Simulation summary

When unstrained PtAl2 (Fm-3m) is measured, the volume is 17.20 Å³/atom (diffraction). EAM (force field) gives fluorite-type PtAl$_2$ [Fm-3m, cubic] (+2.4% biaxial strain in the (110) plane) a cell volume per atom of 17 Å3/atom.
PBE0 predicts that Lu$_4$B$_2$O$_9$ [Cm, monoclinic] has a cell volume per atom of 11 Å3/atom.
r²SCAN+rVV10 gives TaTcTe4 [Pc] a cell volume per atom of 26 Å3/atom.
r2SCAN meta-GGA gives KSeO$_2$Cl [P2$_1$/m, monoclinic] a cell volume per atom of 22 Å3/atom.